Simulation summary

## Be7 Co2 Si2 (space group R3m)
PBE results
net moment: 0.00 μB/atom

## ordered Mg$_{0.5}$Hg$_{0.5}$S (space group P$\bar{4}$m2), +2% biaxial strain in the (001) plane, other dimensions held
WC results
calculated smallest direct gap: 0.969 eV

## Cu1 H1 Ho1 P1 (space group P4/nmm)
HSE06 results
remark: 4f levels left out
calculated band gap: 0.00 eV

## Ba2 Lu1 O6 V1 (space group Fm$\bar{3}$m)
HSE06 results
calculated least direct gap: 2.91 eV

## Co6 Sn5 Y3 (space group Immm)
r²SCAN results
energy of formation: -0.24 eV/atom

## As1 B2 Sb1 (space group R3m), Sb-site Ge (GeSb), 1 in 7
PBEsol results
remark: doubtful: it includes the strain energy of another functional's geometry
substitution energy: -0.18 eV

## B24 Be1 U2 (space group P$\bar{4}$m2)
the learned potential PET-OMATPES, at its own relaxed structure and not DFT's results
volume in a learned potential, at its own relaxed structure: 7.71 Å³ per atom
formation energy in a learned potential, at its own relaxed structures: -0.254 eV per atom
energy above rivals in a learned potential, at its own relaxed structures: 28 meV per atom

## Al3 Cu2 Ir1 (space group P4/mmm)
PET-OMAD-S (machine-learned potential) results
volume: 13.1 Å³/atom

## fluorite-type cobalt disilicide, +1% uniaxial strain along [110]
PBEsol results
lowest optical phonon at the zone centre (negative if imaginary): 331.1 cm⁻¹
electron-phonon coupling constant λ: 0.382
electrons' mean free path at 300 K: 10.64 nm

## CsICl$_2$ (cesium dichloroiodate) (space group R$\bar{3}$m)
r2SCAN+rVV10 results
density: 4.01 g/cm³
energy above competing phases: -52 meV/atom
cohesive energy: 2.60 eV/atom
expt.: density 3.86 g/cm³

## Ge1 Sb1 Zr1 (space group Pnma)
PBEsol results
net moment: 0.00 μB/atom

## Ag3Cu3Sn2 (space group P-6m2)
MACE-MPA-0 (machine-learned potential) results
lowest optical phonon at the zone centre (negative if imaginary): 49.20 cm⁻¹

## zinc-blende AlP (space group F-43m), +1.5% biaxial strain in the (001) plane
PBEsol results
volume: 20.7 Å³/atom

## zinc-blende gallium monophosphide (space group F$\bar{4}$3m)
PBEsol results
mean lattice thermal conductivity at 300 K: 102.3 W/(m K)
mean lattice thermal conductivity at 300 K with a single isotope of each element: 114.1 W/(m K)
expt.: thermal conductivity 0.8 W/(cm K), or 80 W/(m K) (zincblende, 300 K)

## Ag2 Hg1 S4 Sn1 (space group I$\bar{4}$2m)
PBE results
volume: 25.4 Å³/atom

## hexagonal diamond Si (space group P63/mmc)
HSE06 results
calculated band gap: 1.28 eV
expt.: band gap 1.2 eV (4-layer polytype, optical transmission)